First-principles data

CuY$_3$ (Pnma) by r2SCAN meta-GGA → energy above hull 12 meV/atom, cohesive energy 4.17 eV/atom, states at Fermi level 1.04 per eV per atom, unenhanced Sommerfeld coefficient 9.84 mJ/(mol K²), density 4.96 g/cm³
TiPd5P (P4/mmm) by r2SCAN meta-GGA → energy above hull 0.0 meV/atom, cohesive energy 4.70 eV/atom, states at Fermi level 0.49 per eV per atom, unenhanced Sommerfeld coefficient 8.05 mJ/(mol K²), density 9.71 g/cm³
InCuNb (I4mm) by r2SCAN meta-GGA → energy above hull 66 meV/atom, cohesive energy 4.25 eV/atom, states at Fermi level 0.35 per eV per atom, unenhanced Sommerfeld coefficient 2.49 mJ/(mol K²), density 8.95 g/cm³
BiIn$_2$Ba$_5$ (I4/mcm) by r2SCAN meta-GGA → energy above hull 7 meV/atom, cohesive energy 2.85 eV/atom, states at Fermi level 0.52 per eV per atom, unenhanced Sommerfeld coefficient 9.76 mJ/(mol K²), density 5.24 g/cm³, formation energy with spin-orbit coupling -0.686 eV/atom
RbCuScSe3 (P21/m) by r2SCAN+rVV10 → energy above hull 20 meV/atom, cohesive energy 4.18 eV/atom, states at Fermi level 0.44 per eV per atom, unenhanced Sommerfeld coefficient 6.18 mJ/(mol K²), density 4.61 g/cm³
Pd13Ga5 (C2/m) by r2SCAN meta-GGA → energy above hull 0.0 meV/atom, cohesive energy 4.31 eV/atom, states at Fermi level 0.24 per eV per atom, unenhanced Sommerfeld coefficient 10.4 mJ/(mol K²), density 10.9 g/cm³
Ga$_3$Ni$_{12}$Ir (P4/mmm) by PBEsol+DMFT → electronic heat capacity coefficient γ 71.14 mJ/(mol K²)
Fe$_3$BaAs$_3$ (P2$_1$/m) by r2SCAN meta-GGA → energy above hull 44 meV/atom, cohesive energy 4.00 eV/atom, states at Fermi level 0.25 per eV per atom, unenhanced Sommerfeld coefficient 4.13 mJ/(mol K²), density 6.03 g/cm³
Ni5Zn2B2 (Cmce) by r2SCAN meta-GGA → energy above hull 48 meV/atom, cohesive energy 4.52 eV/atom, states at Fermi level 0.37 per eV per atom, unenhanced Sommerfeld coefficient 7.83 mJ/(mol K²), density 8.12 g/cm³
BaSrNi (C2/m) by r2SCAN+rVV10 → energy above hull 44 meV/atom, cohesive energy 3.00 eV/atom, states at Fermi level 0.64 per eV per atom, unenhanced Sommerfeld coefficient 4.56 mJ/(mol K²), density 3.94 g/cm³
Ti3ZnAl2 (P4/mmm) by r2SCAN meta-GGA → energy above hull 0.0 meV/atom, cohesive energy 4.17 eV/atom, states at Fermi level 0.49 per eV per atom, unenhanced Sommerfeld coefficient 6.90 mJ/(mol K²), density 4.58 g/cm³
Sn$_2$MgK$_2$S$_6$ (C2/m) by r2SCAN+rVV10 → vibrational entropy (50 K) 32 J/(mol K), vibrational entropy (100 K) 104 J/(mol K), vibrational entropy (200 K) 239 J/(mol K), vibrational entropy (298 K) 336 J/(mol K), vibrational entropy (600 K) 518 J/(mol K), vibrational entropy (1000 K) 657 J/(mol K)
Rh2SiSb (Pmc21) by r2SCAN meta-GGA → energy above hull 96 meV/atom, cohesive energy 5.15 eV/atom, states at Fermi level 0.15 per eV per atom, unenhanced Sommerfeld coefficient 1.44 mJ/(mol K²), density 8.94 g/cm³, formation energy with spin-orbit coupling -0.623 eV/atom
WTaN$_2$ (Cmc2$_1$) by PET-OMAD-S (machine-learned potential) → lowest optical phonon at the zone centre (negative if imaginary) 137.1 cm⁻¹, mean linear thermal expansion coefficient at 300 K 5.527 10⁻⁶/K, mean Grüneisen parameter at 300 K 1.826, heat capacity at constant pressure at 300 K 79.28 J/(mol K), entropy at 298.15 K 80.04 J/(mol K)
Ba2ZnSn (Fm-3m) by r2SCAN meta-GGA → energy above hull 98 meV/atom, cohesive energy 2.73 eV/atom, states at Fermi level 0.03 per eV per atom, unenhanced Sommerfeld coefficient 0.28 mJ/(mol K²), density 5.19 g/cm³, formation energy with spin-orbit coupling -0.529 eV/atom
GaRuFeHf (I-4m2) by r2SCAN meta-GGA → energy above hull 169 meV/atom, cohesive energy 5.41 eV/atom, states at Fermi level 0.18 per eV per atom, unenhanced Sommerfeld coefficient 1.68 mJ/(mol K²), density 11.43 g/cm³, formation energy with spin-orbit coupling -0.371 eV/atom
Fr$_2$Te$_2$Se$_3$ (C2/m) by r2SCAN+rVV10 → energy above hull 45 meV/atom, states at Fermi level 0.07 per eV per atom, unenhanced Sommerfeld coefficient 1.19 mJ/(mol K²), density 5.90 g/cm³, formation energy with spin-orbit coupling -0.673 eV/atom
SrYIn2 (P4/mmm) by r2SCAN meta-GGA → energy above hull 18 meV/atom, cohesive energy 3.25 eV/atom, states at Fermi level 0.55 per eV per atom, unenhanced Sommerfeld coefficient 5.20 mJ/(mol K²), density 5.67 g/cm³
InAgBaGe$_2$ (I-4m2) by r2SCAN meta-GGA → energy above hull 36 meV/atom, cohesive energy 3.40 eV/atom, states at Fermi level 0.20 per eV per atom, unenhanced Sommerfeld coefficient 2.40 mJ/(mol K²), density 6.82 g/cm³
La$_2$O$_3$ (R-3) by GGA-PBEsol → lowest optical phonon at the zone centre (negative if imaginary) 97.64 cm⁻¹, mean linear thermal expansion coefficient at 300 K 5.303 10⁻⁶/K, mean Grüneisen parameter at 300 K 0.710, heat capacity at constant pressure at 300 K 108.90 J/(mol K), entropy at 298.15 K 130.85 J/(mol K) [experiment: La2O3 (P-3m1): heat capacity 108.8 J/(mol K) (298.15 K, evaluated compilation); La2O3 (hexagonal, P-3m1): linear thermal expansion coefficient 11.9 10⁻⁶/K; La2O3 (trigonal, P-3m1): standard entropy 127 J/(mol K)]
VTa$_3$ (Cmcm) by r2SCAN meta-GGA → energy above hull 74 meV/atom, cohesive energy 7.12 eV/atom, states at Fermi level 1.02 per eV per atom, unenhanced Sommerfeld coefficient 9.60 mJ/(mol K²), density 14.34 g/cm³, formation energy with spin-orbit coupling 0.013 eV/atom
Ca2InRuO6 (P21/c) by r2SCAN meta-GGA → isochoric heat capacity (50 K) 26 J/(mol K), isochoric heat capacity (100 K) 81 J/(mol K), isochoric heat capacity (200 K) 160 J/(mol K), isochoric heat capacity (298 K) 198 J/(mol K), isochoric heat capacity (600 K) 234 J/(mol K), isochoric heat capacity (1000 K) 244 J/(mol K)
GaAs by r2SCAN meta-GGA → mean linear thermal expansion coefficient at 300 K 6.279 10⁻⁶/K, mean Grüneisen parameter at 300 K 0.811, heat capacity at constant pressure at 300 K 46.58 J/(mol K), entropy at 298.15 K 64.26 J/(mol K) [experiment: linear thermal expansion coefficient 6 10⁻⁶/K (zincblende), Grüneisen parameter 0.72 (298 K), heat capacity 50.6 J/(mol K) (zincblende, 300 K), standard entropy 15.34 cal/(mol K) (single crystal, 298 K)]
Cu$_3$Pd$_3$Sc$_2$ (Pmmm) by r2SCAN meta-GGA → energy above hull 90 meV/atom, cohesive energy 4.52 eV/atom, states at Fermi level 0.56 per eV per atom, unenhanced Sommerfeld coefficient 10.56 mJ/(mol K²), density 8.39 g/cm³
K3PuZr2Te6 (C2/m) by r2SCAN+rVV10 → energy above hull 12 meV/atom, cohesive energy 4.05 eV/atom, states at Fermi level 0.34 per eV per atom, unenhanced Sommerfeld coefficient 9.6 mJ/(mol K²), density 5.49 g/cm³, formation energy with spin-orbit coupling -1.242 eV/atom
In$_3$Ba$_2$Ge (Cm) by r2SCAN meta-GGA → energy above hull 70 meV/atom, cohesive energy 3.10 eV/atom, states at Fermi level 0.39 per eV per atom, unenhanced Sommerfeld coefficient 5.46 mJ/(mol K²), density 6.04 g/cm³
Zn$_3$AuSr$_2$Ge$_4$ (P-4m2) by r2SCAN meta-GGA → energy above hull 33 meV/atom, cohesive energy 3.12 eV/atom, states at Fermi level 0.29 per eV per atom, unenhanced Sommerfeld coefficient 6.9 mJ/(mol K²), density 6.96 g/cm³, formation energy with spin-orbit coupling -0.433 eV/atom
PdHf$_2$Si$_2$ (C2/m) by PBEsol+DMFT → electronic heat capacity coefficient γ 4.900 mJ/(mol K²)
Rb2PtSe2 (Immm) by r2SCAN+rVV10 → vibrational entropy (50 K) 39.5 J/(mol K), vibrational entropy (100 K) 95.5 J/(mol K), vibrational entropy (200 K) 171.0 J/(mol K), vibrational entropy (298 K) 218.5 J/(mol K), vibrational entropy (600 K) 304.0 J/(mol K), vibrational entropy (1000 K) 367.5 J/(mol K)
Rh$_5$MoZr$_6$ (Cmmm) by r2SCAN meta-GGA → energy above hull 23 meV/atom, cohesive energy 6.30 eV/atom, states at Fermi level 0.65 per eV per atom, unenhanced Sommerfeld coefficient 18.4 mJ/(mol K²), density 9.04 g/cm³
PtZn$_3$O$_5$ (Pmn2$_1$) by PET-MAD, harmonic, on a structure that the potential relaxed and DFT didn't → ratio of the lowest phonon gap's upper edge to its lower (1 if there is no gap) by a learned potential 1.05, zero-point energy by a learned potential 64.0 meV per atom, vibrational entropy at 298 K by a learned potential 182.7 J/(mol K)
Sr$_4$OF$_6$ (P4$_2$/nmc) by r2SCAN meta-GGA → isochoric heat capacity (50 K) 50 J/(mol K), isochoric heat capacity (100 K) 138 J/(mol K), isochoric heat capacity (200 K) 221 J/(mol K), isochoric heat capacity (298 K) 248 J/(mol K), isochoric heat capacity (600 K) 267 J/(mol K), isochoric heat capacity (1000 K) 272 J/(mol K)